Computed values

B1 chromium nitride (CrN); DFT-r2SCAN; equilibrium volume at 300 K 8.97 A^3/atom; ρ(300 K) 6.11 g/cm^3; static bulk modulus 266 GPa; bulk modulus B at 0 K 259 GPa; bulk modulus B at 300 K 257 GPa; Cp(300 K) 36.4 J/(mol K); vs measured: volume 8.92 Å³/atom (diffraction), density 6.12 g/cm³ (fcc), bulk modulus 257 GPa (powder, 300 K, synchrotron X-ray diffraction in a large-volume press), heat capacity 51 J/(mol K) (rock-salt, 298 K)
thallium copper zirconium fluoride TlCu2ZrF8 [C2/m]; DFT-r2SCAN; energy above the convex hull 119 meV atom⁻¹; E_coh per atom 4.49 eV per atom; DOS at EF 0.37 per eV per atom; bare electronic specific heat coefficient γ 10.3 mJ/(mol K²); mass per unit volume 4.95 g/cm^3; ΔHf (incl. SOC) -2.590 eV per atom
ScPdZn2 intermetallic [Cmcm]; DFT-r2SCAN; energy above the convex hull 34 meV atom⁻¹; E_coh per atom 3.32 eV per atom; DOS at EF 0.53 per eV per atom; bare electronic specific heat coefficient γ 5.00 mJ/(mol K²); mass per unit volume 7.05 g/cm^3
iridium tin silicide Ir2SnSi2 [I4/mmm]; DFT-r2SCAN; energy above the convex hull 124 meV atom⁻¹; E_coh per atom 5.83 eV per atom; DOS at EF 0.34 per eV per atom; bare electronic specific heat coefficient γ 4.00 mJ/(mol K²); mass per unit volume 11.36 g/cm^3; ΔHf (incl. SOC) -0.442 eV per atom